DFT results

Ti3VC4 (space group R-3m)
functional: r²SCAN
volume per atom: 9.8 Å³ per atom

tetragonal Rb2PoI6 (space group #87)
functional: r²SCAN+rVV10 shifted to the HSE06 gap
long-wavelength refractive index: 2.40
high-frequency dielectric constant: 5.76
n(589 nm): 2.75
birefringence in the long-wavelength limit: 0.061
Δn at 589 nm: 0.131
optical absorption edge at 1 μm⁻¹ (direct transitions only): 2.62 eV

monoclinic BiMnO(PO4) (space group #14), (010) face, terminated by O over O
functional: r²SCAN+U
lowest empty surface level below the bottom of the conduction band: 0.49 eV
mean tensile surface stress (τ11 + τ22)/2: 0.6 N/m

BaPd2InSb (space group P4/nmm)
functional: r²SCAN
ρλ along the worst axis: 19.8 ×10⁻¹⁶ Ω m²

CuNiO2 (space group I41/amd)
functional: r²SCAN+U
formation energy: -0.95 eV per atom

hexagonal ferric selenite (space group #176)
functional: vdW-DF3-opt2
lattice parameter a: 7.840 angstrom
unit-cell parameter c: 7.361 angstrom
experiment: a = 7.872, c = 7.326 Å (single crystal, single-crystal X-ray diffraction)

orthorhombic BaYAgSeS2 (space group #63)
functional: r²SCAN+rVV10
remark: elastically unstable
elastic stiffness C44: -4.1 GPa
elastic stiffness C55: 28.6 GPa
elastic stiffness C66: 41.4 GPa

monoclinic SrGeRuO5 (space group #15), at T = 600 K
functional: r²SCAN
cubic anharmonicity of the forces at classical thermal amplitudes as a percentage of the harmonic term: 22
percentage contribution of four-phonon processes to the scattering of heat-carrying phonons: 13
Wigner coherence term as a percentage of total κL: 20

tetragonal BaLa2PtO5 (space group #127), La-on-Pt antisite
functional: r²SCAN with HSE06 band edges
remark: further charges may be stable
(+/0) CTL above the VBM: 2.78 eV
donor ionization energy (+/0): 0.89 eV

TiPd6Ge6 (space group P6/mmm)
functional: PET-OMat-S (machine-learned potential)
lowest zone-centre optic mode frequency (negative when imaginary): -82.66 cm-1

NiSi2(110)/LiBr(100)
functional: r²SCAN+rVV10
shortest distance across the interface: 3.18 angstrom
interface dipole potential: 0.34 eV

cubic TiFeIrSn (space group #216)
functional: r²SCAN
Fe-site μ_spin magnitude (incl. SOC): 2.29 μ_B

C15 HoPt2, (110) face, terminated by Pt over HoPt
functional: r²SCAN
vacuum work function: 4.37 eV

RbLiZnO2 (space group C2/m)
functional: MACE-MPA-0 (machine-learned potential)
bulk elastic modulus: 48 GPa

tetragonal Al2SiS (space group #122), +1% strain applied along the [100] axis
functional: PBEsol
lowest zone-centre optic mode frequency (negative when imaginary): 108.9 cm-1
direction-averaged lattice contribution to the thermal conductivity at room temperature: 20.70 W/(m·K)
phonon thermal conductivity κph in the plane normal to c at room temperature: 21.25 W/(m·K)
lattice thermal conductivity κL along c at room temperature: 19.62 W/(m·K)
directionally averaged lattice thermal conductivity at room temperature without isotope scattering: 20.84 W/(m·K)

La8Ni2C (space group C2/m)
functional: r²SCAN
net magnetic moment μ: 0.09 μB per atom

orthorhombic Th2Zn2In (space group #65)
functional: r²SCAN
per-atom electron population of the occupied Th(6d) states: 3.3
band center ε_6d − EF of occupied Th states: -1.80 eV
per-atom electron population of the occupied Th(5f) states: 0.4
band center ε_5f − EF of occupied Th states: -1.15 eV
per-atom electron population of the occupied Zn(3d) states: 9.9
band center ε_3d − EF of occupied Zn states: -7.31 eV

NdTe2 (space group P4/nmm)
functional: AM05
formation energy: -1.27 eV per atom

Pt6Ag5 (space group C2/m)
functional: r²SCAN
DOS at the Fermi level: 0.62 per eV per atom

Y2RhAs (space group Amm2)
functional: r²SCAN
DOS at the Fermi level: 0.12 per eV per atom

monoclinic Hf2TiZrN4 (space group #10)
functional: MACE-MPA-0 (machine-learned potential)
formation energy: -1.77 eV per atom

monoclinic Na2InAcF8 (space group #10)
functional: r²SCAN
energy separation between the two highest valence bands: 0.03 eV

tetragonal HfNiCuSi2 (space group #119)
functional: r²SCAN
remark: metallic, and in good metals electrons carry most of the heat
electronic thermal conductivity κe at room temperature estimated using the Wiedemann-Franz law: 62 W/(m·K)
K/G: 1.98
longitudinal wave velocity: 5.84 km s⁻¹
shear-wave speed cs: 3.20 km s⁻¹
mean sound speed: 3.57 km s⁻¹
Debye temperature θD: 445 K
minimum lattice contribution to the thermal conductivity: 1.2 W/(m·K)

A15 Mo3Ge (space group #223)
functional: r²SCAN
average linear thermal expansion coefficient at room temperature: 6.4 ppm/K
mean coefficient of linear thermal expansion from 300 to 1000 K: 6.8 ppm/K
full-QHA average linear expansion coefficient α at room temperature: 6.6 ppm/K
Grüneisen parameter γ at room temperature: 1.86
(∂P/∂T)_V at room temperature: 4.8 MPa/K
relative volume increase due to zero-point motion: 0.30 % of volume